The first ionization potential of krypton is 14.00 eV.

The first ionization potential of neodymium is 5.53 eV.

The element iron has a first ionization potential of 7.90 eV.

The first ionization potential of silver is 7.58 eV.

The first ionization potential of the barium atom is 5.21 eV.

What is the first ionization potential of osmium? It is 8.44 eV.

The first ionization potential of tellurium is 9.01 eV.

Tables give the first ionization potential of cesium as 3.89 eV.

The measured first ionization potential of radon is 10.75 eV.

The first ionization potential of americium is 5.97 eV.